DFT-r2SCAN gives BaNb3Sn5 in P6/mmm (spin polarization neglected) a bulk modulus of 86 GPa.
optB86b-vdW gives AsSeI in R-3m a volume of 28.9 Å³ per atom. Experimentally, AsSeI (P21/c) has a volume of 30.09 Å³/atom (diffraction).
DFT-PBEsol predicts that rock-salt NbC in Fm-3m ((001)-plane biaxial strain: +1.6%) has a volume of 11.3 Å³ per atom. Experimentally, unstrained NbC (Fm-3m) has a volume of 11.16 Å³/atom (diffraction).
DFT-r2SCAN predicts that LiLa2VO6 in P21/c (remark: without LO-TO splitting) has a highest zone-center phonon frequency of 720 cm⁻¹.
r2SCAN+rVV10, at 300 K with vibrations predicts that Na2ZnSiSe4 in I-42m has a volume at 300 K with vibrations by r2SCAN of 22.78 Å³ per atom.
r2SCAN+rVV10 predicts that ThOTe in P4/nmm has a formation energy of -2.93 eV per atom.
DFT-r2SCAN gives YNi2Si2 in I4/mmm a plasmonic quality −ε1/ε2 at 633 nm of 0.67, a reflectance at 633 nm of 64 % and a ratio of the second-greatest to the greatest of the three principal plasma energies of 1.
DFT-r2SCAN predicts that Fe3Cr8S16 in P-4m2 has a density of 3.72 g/cm³, an energy above competing phases of -1 meV/atom and a cohesive energy of 4.23 eV/atom.
a learned potential, on a structure that the potential relaxed and DFT didn't gives Ca3HgC in Pm-3m a volume by a learned potential, on a structure that it relaxed and DFT didn't of 25.56 Å³ per atom, a formation energy by a learned potential, on a structure that it relaxed and DFT didn't of -0.073 eV per atom and an energy above rivals by a learned potential, on a structure that it relaxed and DFT didn't of 275 meV per atom.
DFT-PBEsol predicts that BaMg2Sb2 in P-3m1 has a shear modulus (Hill average) of 25.80 GPa, a Young's modulus (Hill average) of 63.58 GPa, an elastic constant C11 of 75.07 GPa, an elastic constant C12 of 23.36 GPa and an elastic constant C13 of 22.93 GPa.
DFT-PBEsol gives SrBeSi in P-6m2 a logarithmic mean energy of the phonons that couple of 25.4 meV, a London penetration depth without defects of 82 nm, a coherence length without defects of 1947 nm, a spread of the superconducting gap over the Fermi surface of 129 % and a product of λ and the phonons' mean square energy of 465 meV².
DFT-r2SCAN gives PbF3 in R-3 a formation energy of -2.28 eV per atom.
DFT-r2SCAN gives Ba5Ac2Nb16O40 in P2/m a density of 6.25 g/cm³, an energy above competing phases of 41 meV/atom, a cohesive energy of 6.72 eV/atom and a states at Fermi level of 0.17 per eV per atom.
r2SCAN, averaged at 300 K predicts that TlCuO in I-4m2 has a mean hole mass of 1.951 mₑ.
DFT-r2SCAN gives Li2BeOF2 in R3m a density of 2.84 g/cm³, an energy above competing phases of 37 meV/atom and a cohesive energy of 5.00 eV/atom.
r2SCAN+rVV10 predicts that RaIF in P4/nmm (remark: without LO-TO splitting) has a highest zone-center phonon frequency of 239 cm⁻¹.
r2SCAN+U predicts that NaMnVO4 in Cc has a volume of 12.8 Å³ per atom. As measured, NaMnVO4 (Pnma) has a volume of 12.49 Å³/atom (293 K, diffraction).
r2SCAN+rVV10 gives TcCl4 in Fdd2 a net magnetic moment of 0.00 μB per atom.
DFT-PBEsol predicts that a Hf-on-Y substitution (HfY) in rock-salt YN in Fm-3m (site fraction 1/16) (remark: doubtful) has a substitution energy of -0.72 eV.
a hybrid's calculation of manganese's light (HSE06 ΔSCF on r2SCAN+U's structure, scaled to measurement) predicts that clinopyroxene CaZnGe2O6 in C2/c has an energy of Mn²⁺'s emission of 1.85 eV.
CHGNet 0.3.0+D3(BJ) (machine-learned potential) predicts that an isolated sheet of CdI2-type HfSe2 (thickness 1 layer) has a cleavage energy of 0.44 J/m².
r2SCAN+U predicts that K2LiCrF6 in P4/mmm has a volume of 12.8 Å³ per atom.
r2SCAN+rVV10 gives Dy3AgC in Pm-3m (remark: 4f moments left out) a largest atomic moment of 0.08 μB, a magnetisation of 0.06 T, a size of the spin polarisation at Fermi level of 49 % and a lead of parallel spins over the best other order of 14.1 meV per magnetic atom.
DFT-HSE06 gives Na3Li3Al2F12 in Ia-3d a calculated band gap of 9.72 eV.